[r2SCAN+rVV10] monoclinic Pd4Pb4GeAs (Cm), (100) facet: specific surface energy = 0.36 J m-2
[r²SCAN] rhombohedral K2RuSbO6 (R3): D_calc = 4.39 g/cc, energy relative to competing phases = 32 meV atom⁻¹, energy of cohesion = 4.31 eV atom⁻¹
[r²SCAN] hexagonal NbReSi (niobium rhenium silicide) (P-62m): D_calc = 11.45 g/cc, energy relative to competing phases = 9 meV atom⁻¹, energy of cohesion = 6.78 eV atom⁻¹, density of states at the Fermi energy = 0.70 per eV per atom
[r²SCAN] AgPtO3 (Cc): D_calc = 10.12 g/cc, energy of cohesion = 3.65 eV atom⁻¹, density of states at the Fermi energy = 0.23 per eV per atom
[r2SCAN with independent particles and HSE06's gap, at long wavelengths] orthorhombic BaNb2O4 (barium niobium oxide) (Pbcm), gap: HSE06, wavelength: 589, thickness: 500: zero-frequency IPA refractive index n(0) = 2.79, Δn(ω→0) in the IPA = 0.686
[r2SCAN+U] monoclinic K2CoMo3O11 (potassium cobalt molybdenum oxide) (C2/c): D_calc = 4.82 g/cc, energy relative to competing phases = 119 meV atom⁻¹
[r²SCAN] cubic Li6Rh7Al16 intermetallic (Fm-3m): hyperbolic window width ΔE = 0.00 eV, chroma C* = 18, lightness L* = 72, color coordinate a* = 13, b* = 13, minimum ħω_p over polarizations = 3.21 eV
[optB88-vdW] Cd3HgZnTe5 (P1) (remark: doubtful: it includes the strain energy of another functional's geometry): heat of formation = -0.32 eV atom⁻¹
[r2SCAN+U] alpha-bismuth ferrite: D_calc = 8.29 g/cc, energy relative to competing phases = 4 meV atom⁻¹; vs observed: density = 8.4 g/cm³
[PET-MAD-S 1.6 (machine-learned potential)] orthorhombic Ta2VC3 (tantalum vanadium carbide) (Immm): Hill shear modulus = 158.9 GPa, Hill Young's modulus E_H = 393.1 GPa, largest normal-mode wavenumber at the simulation cell's Brillouin-zone center = 646.0 cm⁻¹, energy of mixing ΔE_mix (reference states: TaC and VC, both in space group Fm-3m) = 0.593 meV atom⁻¹, ν_H = 0.237, longitudinal acoustic velocity (polycrystalline average) = 6.224 km/s
[r²SCAN] rhombohedral Mn2TiRuO6 (manganese titanium ruthenium oxide) (R3): maximum local magnetic moment = 3.81 Bohr magnetons, spontaneous magnetization = 0.88 T, magnitude of the spin polarization at the Fermi level = 100 %, ferromagnetic stabilization energy relative to the lowest competing magnetic order = 36 meV per magnetic atom
[r2SCAN+rVV10] Mg3ZnS3Br2 (R3m), no spin: D_calc = 3.49 g/cc, energy of cohesion = 3.60 eV atom⁻¹
[r²SCAN] cubic KPrBi6 intermetallic (Fm-3m): D_calc = 9.47 g/cc, density of states at the Fermi energy = 0.57 per eV per atom
[r²SCAN] tetragonal KOsCuP2 (potassium osmium copper phosphide) (I-4m2): D_calc = 5.88 g/cc, energy of cohesion = 4.28 eV atom⁻¹, density of states at the Fermi energy = 0.53 per eV per atom
[G₀W₀@HSE06] RbLiMnO2 (Amm2), start: HSE06: G0W0 quasiparticle band gap with an HSE06 starting point = 2.62 eV, minimum spin-conserving direct band gap (HSE06+G0W0) = 3.01 eV, energy separation between spin-up and spin-down conduction band minima from one-shot GW on HSE06 = 0.00 eV, VBM spin splitting (G0W0, HSE06 starting point) = 0.00 eV
[GGA-PBE] B1 lanthanum arsenide, under biaxial strain of +4.5% in the (001) plane: lowest ω_opt(Γ) (< 0 if imaginary) = 70.91 cm⁻¹
[r²SCAN] orthorhombic La2(CN2)NCl (Cmmm): mean atomic volume = 18.2 Å³ per atom; vs observed: volume = 18.23 Å³/atom (293 K, diffraction)
[r²SCAN] monoclinic Mg2H(BH4)3 (Cc): D_calc = 0.76 g/cc, energy relative to competing phases = 14 meV atom⁻¹, energy of cohesion = 3.15 eV atom⁻¹
[HSE] tetragonal barium diselenide (I4/mcm): mean atomic volume = 31.6 Å³ per atom; vs observed: BaSe2 (C2/c): volume = 33.10 Å³/atom (diffraction)
[GGA-PBE] cubic TiTc3 intermetallic (Fm-3m): heat of formation = -0.21 eV atom⁻¹
[r2SCAN+rVV10] monoclinic SrY2Se4 (strontium yttrium selenide) (P2/m): CBM effective mass = 0.45 mₑ
[r2SCAN+rVV10] trigonal cesium hexachloropalladate(IV) (P-3m1): D_calc = 3.80 g/cc, energy relative to competing phases = 38 meV atom⁻¹, energy of cohesion = 3.04 eV atom⁻¹
[r²SCAN] orthorhombic YBiMoO6 (yttrium bismuth molybdenum oxide) (Pca21): highest longitudinal piezoelectric stress constant = 2.14 C/m2, maximum longitudinal piezoelectric coefficient d_33 = 17.9 pC/N, g_33,max = 75.4 mV m/N, maximum shear piezoelectric coefficient = 32.5 pC/N, hydrostatic charge constant (d_h) = 19.3 pC/N, maximum thickness-extensional electromechanical coupling k_t² = 14.7 %
[r²SCAN] rhombohedral K4P3H7 (R3): heat of formation = -0.31 eV atom⁻¹
[PBEsol, quasi-harmonic to first order] rhombohedral SmTaC2 (samarium tantalum carbide) (R-3m): average linear thermal expansion coefficient at 300 K (PBEsol) = 7.3 10⁻⁶/K, DFT-PBEsol average linear TEC in the range 300–1000 K = 8.4 10⁻⁶/K, thermodynamic Gruneisen parameter γ_th from PBEsol at T = 300 K = 1.92, PBEsol temperature derivative of pressure at constant volume at 300 K = 4.67 MPa/K
[SevenNet-0 (machine-learned potential)] orthorhombic TaNbAsP (Imm2), under biaxial strain of -1.2% in the (010) plane: strain-induced change in total energy = 2.472 meV atom⁻¹, mean biaxial stress (tension positive) = -1.980 GPa
[r2SCAN, for the best-conducting or the mean polarisation] tetragonal CaPd2Al2 intermetallic (I4/mmm) (remark: above a zero of ε1 at 7.34 eV that is too damped to count): lowest plasmon excitation energy (polarization-averaged or polarized along the best-conducting direction) = 11.77 eV
[GLLB-SC] monoclinic Ga5Al3N8 (gallium aluminum nitride) (Cm), [001] axis strained uniaxially by +1.5%: CBM effective mass = 0.24 mₑ
[a learned potential, quasi-harmonic to first order, on a structure that the potential relaxed and DFT didn't] cubic Ba2CoTeO6 (Fm-3m): mean linear thermal expansivity at 300 K calculated with a machine-learned force field (MLFF) = 10.3 10⁻⁶/K, average linear CTE (300–1000 K, MLIP) = 11.5 10⁻⁶/K, average Grüneisen parameter at 300 K from a machine-learning potential = 1.69, MLIP-predicted isochoric thermal pressure coefficient at 300 K = 4.22 MPa/K, a-axis CTE at 300 K (MLIP) = 10.3 10⁻⁶/K, linear thermal expansion coefficient along the b axis at 300 K from a machine-learned potential = 10.3 10⁻⁶/K
[MACE-MPA-0 (machine-learned potential)] NiAs-type chromium antimonide (P63/mmc): lowest ω_opt(Γ) (< 0 if imaginary) = 118.9 cm⁻¹
[r²SCAN] Na2MgSiS4 (I-42m) (remark: without LO-TO splitting): maximum zone-center phonon frequency (no LO-TO splitting) = 519 cm⁻¹
[GGA-PBE] cubic MnCo2B (manganese cobalt boride) (Fm-3m): maximum local magnetic moment = 2.37 Bohr magnetons, spontaneous magnetization = 1.22 T, magnitude of the spin polarization at the Fermi level = 88 %, ferromagnetic stabilization energy relative to the lowest competing magnetic order = 88 meV per magnetic atom